In2SeS [R3m], sheet, 4 layers | PBE+D3(BJ) | cleavage energy Ecl 0.3 J m-2
Li₃BiO₃ (lithium bismuth oxide) [P3̄] | r2SCAN+D4 | magnetic moment 0.0 μB per atom
Lu3InC [Pm-3m] | optB88-vdW | average volume per atom 21 Å³/atom
FeNbI₆ (iron niobium iodide) [P3̄1m], j: 0.3, double counting: following, kelvin: 600 | PBEsol+DMFT at 600 K with J = 0.3 eV | magnetic-ion share of the DMFT DOS at the gap edge where that share is smaller (0 if gapless or if a wide band sets the gap) 11 %
LiBeP (lithium beryllium phosphide) [P4/nmm] | r²SCAN (remark: without LO-TO splitting) | top zone-centre optical mode 632 cm-1
Ca-Pb-Sn compound CaPb₂Sn [P4/mmm] | r2SCAN, for the best-conducting or the mean polarisation | first plasmon energy Ep (best-conducting or mean polarisation) 12.85 eV
magnesium silicon arsenide [Pna2₁] | r²SCAN | average volume per atom 23 Å³/atom
wurtzite BP [P63mc], at 8 GPa | r²SCAN | average volume per atom 11 Å³/atom [measured: BP (F-43m) at ambient pressure: volume = 11.68 Å³/atom (diffraction)]